r2SCAN predicts that LiMgAlH6 (space group P321) has a bulk over shear modulus of 1.36, a longitudinal sound speed of 8.37 km/s, a transverse sound speed of 5.10 km/s, a mean sound speed of 5.63 km/s, a Debye temperature of 812 K and a minimum lattice thermal conductivity of 2.4 W/(m K).

PBE0 predicts that a neutral vacancy on the Ti sublattice in calcium magnesium titanium oxide (CaMg2Ti2O7) (space group Imm2) (24-atom simulation cell) has a theoretical gap between filled and empty levels of 2.133 eV, a net spin moment of the cell of 4 μB and a largest spin moment on one atom of 0.878 μB.

In experiments on TiB2 (P6/mmm), the volume is 8.55 Å³/atom (diffraction). optB86b-vdW gives AlB2-type TiB2 (space group P6/mmm) a volume of 8.5 Å³/atom.

r2SCAN with spin–orbit coupling predicts that valence-band holes in strontium aluminum oxide (SrAl4O7) (space group Pmn21) (remark: The holes are so heavy that they may hop rather than move in bands, which the calculation assumes) has a Seebeck coefficient at 300 K (doping 1e+18 per cm³) of 741 μV/K, a Seebeck coefficient at 300 K (doping 1e+19 per cm³) of 542 μV/K, a Seebeck coefficient at 300 K (doping 1e+20 per cm³) of 344 μV/K and a Seebeck coefficient at 300 K (doping 1e+21 per cm³) of 152 μV/K.

r2SCAN+rVV10 with HSE06 band edges predicts that P4/nbm BaAl2Te4(100) on I4/mmm Ca4P2O(001) has a valence offset (film less substrate) of -1.42 eV and a conduction offset (film less substrate) of -1.44 eV.

MACE-MPA-0 (machine-learned potential) gives ZrTaHf2 (space group Fm-3m) a lowest optical phonon at the zone centre (negative if imaginary) of -69.94 cm⁻¹.

r2SCAN predicts that Ba2Fe2As2N (space group C2/m) has a mean Bader basin volume (Ba) of 26.2 Å³, a mean Bader basin volume (Fe) of 13.3 Å³, a mean Bader basin volume (As) of 30.4 Å³ and a mean Bader basin volume (N) of 15.2 Å³.

r2SCAN gives scandium rhodium platinum boride (Sc2Rh4Pt2B) (space group I4/mmm) a permittivity at 633 nm (ε1) of 13 and a permittivity at 633 nm (ε2) of 27.

r2SCAN+U predicts that namansilite (NaMnSi2O6) (T = 300 K) has a lattice thermal conductivity (a) of 7.0 W/(m K), a lattice thermal conductivity (b) of 7.3 W/(m K) and a lattice thermal conductivity (c) of 10 W/(m K).

r2SCAN+U and HSE06 predicts that silver molybdenum fluoride (AgMoF6) (space group P-1) has a strongest infrared line of 624 cm-1, a strongest infrared line's intensity of 803 km/mol, a total infrared intensity of 2636 km/mol and a highest polar longitudinal frequency of 720 cm-1.

r2SCAN+U predicts that niobium vanadium oxide (NbV3O8) (space group Immm) has a theoretical least direct gap of 0.28 eV.

r2SCAN with spin–orbit coupling gives calcium vanadium oxide (Ca4V2O9) (space group P-3c1) a r2SCAN gap with the coupling of 2.36 eV.

HSE06 predicts that the (0001) face of lanthanum tungsten oxide (La6WO12) (space group R-3) (terminated by 3 O, with 3 O and 3 La beneath, from the bulk band edges) has a surface electron affinity of 1.84 eV.

r2SCAN+rVV10 gives RbSb3Se5 (space group P21/c) a formation energy of -0.53 eV/atom.

r2SCAN predicts that intermetallic YNi2Al3 (space group Cmcm) has a nearest neighbours (Ni–Al) of 2.35 Å and a nearest neighbours (Y–Al) of 3.06 Å.

r2SCAN+rVV10 with HSE06 band edges predicts that S vacancy in K2ThSeS2 (space group C2/m) (in the growth that favours it most) (remark: further charges may be stable) has a formation energy with Fermi level at valence band top (charge +2) of -3.35 eV, a formation energy with Fermi level at valence band top (charge +1) of -1.39 eV and a formation energy with Fermi level at valence band top (charge 0) of 1.69 eV.

r2SCANh gives lithium nitride (LiN3) (space group C2/m) an isotropic shear modulus of 16.9 GPa, an isotropic Young's modulus of 44.3 GPa, an isotropic Poisson's ratio of 0.314, an elastic constant C11 of 73.9 GPa, an elastic constant C12 of 21.3 GPa and an elastic constant C13 of 15.5 GPa.

r2SCAN gives gadolinium tantalum silicide (GdTaSi) (space group P4/nmm) an electrons per atom (filled shells, Si 3p) of 3.0 and a band centre from the Fermi level (filled shells, Si 3p) of -2.53 eV.

r2SCAN+rVV10 gives Na2CeGeSe4 (space group P2/m) a field gradient Vzz (Ge) of 1.50 ×10²¹ V/m², a field gradient's asymmetry (Ge) of 0.17, a quadrupole coupling size (Ge) of 7.10 MHz and a highest NQR line (Ge) of 1.18 MHz.

r2SCAN predicts that intermetallic Ba2Pd4AgSn3 (space group P-4m2) has an electrons per atom (filled shells, Sn 5s) of 1.6, a band centre from the Fermi level (filled shells, Sn 5s) of -7.39 eV, an electrons per atom (filled shells, Sn 5p) of 3.0 and a band centre from the Fermi level (filled shells, Sn 5p) of -2.52 eV.

r2SCAN gives rubidium potassium iridium oxide (Rb2K3IrO6) (space group C2/m) a distance to the next valence band of its spin of 0.00 eV.

PBEsol gives barium strontium sulfide (Ba2SrS3) (space group Immm) a lowest optical phonon at the zone centre (negative if imaginary) of 78.32 cm⁻¹, a mean electronic relative permittivity of 4.961 and a long-wavelength refractive index (mean over directions) of 2.227.

r2SCAN+rVV10 gives C6H6F4N4O8 (space group P21/c) an electrons per atom (filled shells, C 2p) of 2.0, a band centre from the valence band top (filled shells, C 2p) of -5.67 eV, an electrons per atom (filled shells, H 1s) of 0.6, a band centre from the valence band top (filled shells, H 1s) of -5.82 eV, an electrons per atom (filled shells, O 2p) of 4.4 and a band centre from the valence band top (filled shells, O 2p) of -2.78 eV.

r2SCAN+U gives NiTiTeO6 (space group P-31c) a hole mass (in the ab plane) of 6.3 m_e and a hole mass (along c) of 1.9 m_e.

r2SCAN gives cesium lead magnesium fluoride (Cs3Pb2MgF9) (space group P-3m1) an electron density of states mass of 0.75 m_e, an effective density of conduction states at 300 K of 1.6e+19 per cm³, a distance to the next conduction band of 0.10 eV, a hole mass of 2.2 m_e, a hole density of states mass of 2.9 m_e and an effective density of valence states at 300 K of 1.2e+20 per cm³.

r2SCAN predicts that Y2Ir5GaB2 (space group P4/mbm) has an interband ε2 (3 eV) of 14 and an interband ε2 (5 eV) of 11.

r2SCAN+rVV10 predicts that an YZn (100)/zinc diphosphide (001) junction (remark: this method failed a lab check: work of separation) has a work of separation of 2.08 J/m².

r2SCAN+rVV10 predicts that NiH6I2 (space group C2/m) has an energy above hull of 96 meV/atom, a cohesive energy of 2.45 eV/atom, a density of 3.22 g/cm³ and a formation energy with spin-orbit coupling of -0.016 eV/atom.

r2SCAN predicts that NaInGe2O6 pyroxene (T = 300 K) has a cubic forces at classical thermal displacements percent of harmonic of 16, a four phonon percent of heat carrying phonons scattering of 17 and a tunnelling percent of conductivity of 14.

r2SCAN+rVV10 predicts that a Ba2OTe (001)/indium oxide (100) junction has a shortest distance across of 2.38 Å.

r2SCAN gives HfZr5TiN7 (space group Cm) a density of states within about 0.4 eV of the Fermi level of 0.339 states/eV per atom.

r2SCAN predicts that Sc3SiS2(011) surface (space group Immm) (Sc-terminated, with Si beneath and, on the other side, S-terminated, with Sc and S beneath) has a mean surface energy of 1.26 J/m² and a mean tensile surface stress averaged over directions of 0.7 N/m.